Computed values

compound; space group; case; theory; remark; result; expt.
Ir2YLaB2N2; No. 99; -; PET-OMat-S (machine-learned potential); without LO-TO splitting; top optical phonon 945 cm⁻¹; -
CoEuTeO6; No. 163; -; r2SCAN+U; -; "field gradient Vzz (O) -10.1 ×10²¹ V/m²; field gradient's asymmetry (O) 0.85; quadrupole coupling size (O) 6.24 MHz; highest NQR line (O) 1.69 MHz"; -
MgIr3; I4/mmm; neutral H interstitial, 32-atom cell; r2SCAN; -; largest shift of a host atom 0.065 Å; -
In4P3As; No. 215; -; LDA; doubtful: it includes the strain energy of another functional's geometry; energy of formation -0.20 eV per atom; -
In2CdS4; No. 227; -; PBE+D3; -; volume 23.1 Å³ per atom; volume = 22.48 Å³/atom (diffraction)
Cd3MgSTe3(11-20) surface; No. 156; 8.9 Å slab; PBEsol; -; theoretical band gap 1.80 eV; -
Ni4YB2; No. 136; -; r2SCAN; -; "states at the Fermi level per eV per atom of its element (Y 4d) 0.35; states at the Fermi level per eV per atom of its element (Ni 3d) 0.50; states at the Fermi level per eV per atom of its element (B 2p) 0.29"; -
amorphous Al-doped SiO2 (23 cation % Al); -; -; r2SCAN+rVV10; a learned potential made the glass; "density 2.350 g/cm³; Young's modulus 74.152 GPa; mean coordination of the cations 4.010; mean bond length 1.648 Å; formation energy -2.984 eV/atom"; -